Ga2Hf5N3 [R-3m], (0001) surface, ending in Hf over N and Hf and, on the other side, ending in Ga over Hf and N by r²SCAN -> averaged surface energy E_surf 2.27 J m⁻², average isotropic surface stress (positive = tensile) 2.0 N/m
RbCu2OsCl8 [P-1] by r²SCAN+rVV10 -> distance between the nearest copper and chlorine atoms 2.24 Å, distance between the nearest osmium and chlorine atoms 2.30 Å, distance between the nearest rubidium and chlorine atoms 3.29 Å
amorphous 31.2Al2O3-28.8Ta2O5-40TiO2 (mol%) by r²SCAN+rVV10 (remark: a learned potential made the glass) -> κ_min (Cahill-Pohl, 300 K) 1.0 W m-1 K-1, Cahill–Pohl κ_min in the high-temperature limit 1.1 W m-1 K-1, vL 5.16 km s⁻¹, S-wave velocity 2.84 km s⁻¹
AgAsS [Pnma] by GGA-PBEsol -> lowest zone-centre optic mode frequency (negative when imaginary) 19.98 cm-1
Ca6Sn2NF [Fm-3m], electrons by HSE06+SOC -> thermopower S with 1e+18 carriers/cm³ at 900 K -156 μV/K, thermopower S with 1e+19 carriers/cm³ at 900 K -304 μV/K, thermopower S with 1e+20 carriers/cm³ at 900 K -148 μV/K
CaTa8O18F6 [Pmmm] by HSE06 -> calculated minimum direct band gap 4.27 eV
MgNiP4O12 [C2/c] by HSE06 -> ion-clamped dielectric constant 2.57, n 1.60, birefringence Δn 0.018, sub-bandgap reflectance 0.054, clamped-ion polarisability 17.2 Å³ per formula unit
SmBiW2O9 [Pnma] by GGA-PBEsol -> a 32.515 Å, cell length b 5.663 Å, lattice constant c 3.957 Å; vs lab value: a = 32.38, b = 5.664, c = 3.996 Å (293 K, diffraction, on the paper's own axes)
BaAsS3 [P21/c], mobile electrons by HSE06+SOC -> thermopower S with 1e+18 carriers/cm³ at 900 K -763 μV/K, thermopower S with 1e+19 carriers/cm³ at 900 K -565 μV/K, thermopower S with 1e+20 carriers/cm³ at 900 K -366 μV/K, thermopower S with 1e+21 carriers/cm³ at 900 K -162 μV/K
Fe4Pt3Ni2 [C2/m], constrained to the Fe4Pt3Pd2 lattice by PBEsol+DMFT -> calculated band gap Eg 0.00 eV
RbGd2CuS4 [Cmcm] by r²SCAN -> net magnetic moment μ 0.00 μ_B/atom
Co2FeAl [Fm-3m] by r²SCAN+rVV10 -> density of states within about 0.4 eV of the Fermi energy 0.363 states/eV per atom, spin polarisation in the vicinity of the Fermi level 0.85 %, maximum local spin moment 2.941 Bohr magnetons; vs lab value: CoFe0.5Al0.5 (Pm-3m): ordered moment 2.68 μB (film, 10 nm, for Fe, 300 K, XMCD sum rules)
Cs3AuHF [P21/m] by r²SCAN+rVV10 shifted to the HSE06 gap -> threshold energy for direct absorption of 1 per micrometer 3.11 eV, calculated E_onset − Eg 0.02 eV, threshold energy for direct absorption of 10 per micrometer 3.39 eV, linear absorption coefficient (direct transitions, 589 nm) 0.00 per μm, ideal PCE at 0.5 μm absorber thickness (direct transitions only) 3.3 %
TlCdSbCl6 [P312] by r²SCAN+rVV10 -> calculated minimum direct band gap 3.41 eV, calculated band gap in the presence of spin-orbit coupling 3.00 eV
C7H7IO4 [P-1] by r²SCAN+D3(BJ) -> heat of formation -0.52 eV/atom
Ti2ZnPb [P4/mmm] by GGA-PBEsol (remark: without LO-TO splitting) -> maximum zone-center phonon frequency (no LO-TO splitting) 278 cm-1